Computed values

We ran PET-MAD, on structures that it relaxed and DFT didn't on the (112) surface of AcPt2Si2 [P4/nmm] (remark: on (112), nearest to Pt) and found that its activation energy for dissociative chemisorption of H2(g) (ML potential energies and geometries) is 0.14 eV, its activation energy for H2* dissociation (ML potential energies and geometries) is 0.32 eV, its transition-state energy ETS for dissociative adsorption of H2 (ML force field for both relaxation and energies) is 0.14 eV and its MLIP energy of adjacent coadsorbed H2 fragments (MLIP-relaxed structures) is -0.47 eV.
We ran r2SCAN on CsCl-type NdZn and found that its density is 7.05 g/cc, its decomposition energy ΔEd (compound minus competing phases) is -17 meV atom⁻¹ and its density of states at the Fermi level is 1.04 per eV per atom.
We ran PBEsol on α-calcium and found that its average volume per atom is 40.6 Å³ per atom. Experiment gives Ca (Fm-3m) a volume of 43.93 Å³/atom (298 K, diffraction).
We ran PBEsol with the coupling to phonons on Ca2 Rh3 Sb1 [R-3m] and found that its Sommerfeld coefficient is 10.20 mJ/(mol K²).
When CaCoSi [P4/nmm] is calculated with r2SCAN+rVV10, the heat of formation is -0.47 eV per atom.
We ran PBEsol on B3 Ca2 Li1 Mg2 N6 [Fmmm] and found that its ε(0) is 17.3.
We ran PBEsol on Heusler ScPd2Sn [Fm-3m] and found that its electronic density of states near the Fermi level (within about 0.2 eV) is 0.483 states/eV per atom, its mean magnitude of the group velocity on the Fermi surface is 4.929 10⁵ m/s, its arithmetic mean of the Voigt and Reuss shear moduli is 35.63 GPa, its Young's modulus (Voigt–Reuss–Hill average) is 98.67 GPa, its C11 is 159.7 GPa and its C12 is 133.8 GPa.
When PdO2 (palladium dioxide) [Pnnm] is calculated with r2SCAN, the K0 is 208 GPa.
We ran HSE06 on F6 Hg1 K1 Lu1 [P-6] and found that its computed smallest direct band-gap energy Eg,dir is 5.48 eV.
We ran r2SCAN on Be1 F5 Sc1 [I-4] and found that its average volume per atom is 12.1 Å³ per atom.
We ran HSE06 on RbBiO2 [C2/c] and found that its net magnetic moment μ is 0.00 μB/atom.
We ran r2SCAN+rVV10 on Au5 Br1 S2 [Imma] and found that its density is 8.89 g/cc, its decomposition energy ΔEd (compound minus competing phases) is 87 meV atom⁻¹ and its cohesive energy (E_coh) is 3.32 eV per atom.
We ran r2SCAN+rVV10 on K1 Na1 Te4 Tl2 [I422] and found that its net magnetic moment μ is 0.00 μB/atom.
We ran r2SCAN on B2 Ca2 N2 Pd1 [Immm] and found that its average volume per atom is 13.8 Å³ per atom.
We ran r2SCAN+rVV10 on La2Cu2I [P-6m2] and found that its smallest principal value of the plasma frequency tensor is 0.83 eV, its max. eigenvalue of the ωp tensor is 3.15 eV, its Fermi velocity (RMS average) is 3.40 10⁵ m/s, its ρ0λ is 25.4 10⁻¹⁶ Ω m², its minimum ρλ over the transport axes is 17.7 10⁻¹⁶ Ω m² and its resistivity–mean free path product along the least favorable axis is 199.7 10⁻¹⁶ Ω m².
When MgWO4 (magnesium tungstate) [Cmcm] is calculated with r2SCAN, the density is 5.70 g/cc and the cohesive energy (E_coh) is 6.10 eV per atom. In experiments on MgWO4 (P2/c), the density is 6.89 g/cm³.
When Dy3 S3 Te2 [C2/m] is calculated with r2SCAN (remark: 4f moments left out), the net magnetic moment μ is 0.00 μB/atom.
When a neutral Al-on-In antisite (AlIn) (site 3 of 4) in Al1 As1 In4 P4 [Cm] (30-atom cell, μi = μi(pure element)) is calculated with MACE-MPA-0 (machine-learned potential), the defect formation enthalpy ΔHf is -0.66 eV.
We ran r2SCAN on Al2 Tm3 [P42/mnm] and found that its density is 7.61 g/cc, its decomposition energy ΔEd (compound minus competing phases) is 15 meV atom⁻¹ and its density of states at the Fermi level is 0.63 per eV per atom.
We ran LDA on zinc-blende aluminum arsenide [F-43m] (under an applied pressure of 2 GPa) and found that its CBM effective mass is 0.31 m_0. Experiment gives AlAs (zincblende, F-43m) at ambient pressure an electron mass of 0.35 m_e (300 K).
We ran PBEsol on RaHfO3 [Pm-3m] and found that its density is 10.17 g/cc.
We ran PET-OMAD-S (machine-learned potential) on C1 Nb1 Ta1 [P3m1] and found that its lowest Γ-point phonon frequency excluding acoustic modes (imaginary reported as negative) is 138.8 cm-1.
We ran r2SCAN on CsLuHg4 [P6/mmm] and found that its heat of formation is -0.30 eV per atom.
We ran PBEsol on K1 S2 Y1 [R-3m] (biaxially strained by +0.75% in the (0001) plane) and found that its out-of-plane strain normal to (0001) is -0.501 %.
We ran PBE+D3(BJ) on a sheet of 3R-WS2 [R3m] (5 layers) and found that its cleavage energy is 0.58 J/m².
We ran r2SCAN on Dy6 Ge7 Ni16 [Fm-3m] and found that its density is 9.68 g/cc, its decomposition energy ΔEd (compound minus competing phases) is 42 meV atom⁻¹ and its density of states at the Fermi level is 0.71 per eV per atom.
When Fe1 Sb1 Ti1 [F-43m] is calculated with PBE, the density is 7.06 g/cc, the decomposition energy ΔEd (compound minus competing phases) is -16 meV atom⁻¹, the cohesive energy (E_coh) is 4.66 eV per atom and the density of states at the Fermi level is 0.83 per eV per atom.
When Nd4CdS5F4 [P4/nmm] is calculated with r2SCAN, the heat of formation is -2.98 eV per atom.
When rock-salt magnesium oxide ([001], [110] shear strain component = +1.5%) is calculated with PBE+D4, the harmonic average of the effective mass of holes over crystal directions is 0.909 m_0, the strain energy is 0.958 meV atom⁻¹ and the shear stress τ is 2.202 GPa.
We ran PBEsol on WTa3 [P4/mmm] and found that its e-ph resistivity at 300 K (I ∥ ab) is 9.785 micro-ohm cm, its phonon-limited electrical resistivity ρc at 300 K is 11.05 micro-ohm cm, its electron-phonon coupling constant λ is 0.651 and its electron mean free path (EMFP) at 300 K is 5.746 nm.
When B1 N5 Si2 Zn2 [P21] (compare: mixture) is calculated with RPBE against the same mixture, the RPBE reaction energy for formation from the competing phases is 157 meV atom⁻¹.
When CaC2 (calcium carbide) [I4/mmm] (under an applied pressure of 5 GPa) is calculated with SCAN, the CBM effective mass is 0.42 m_0.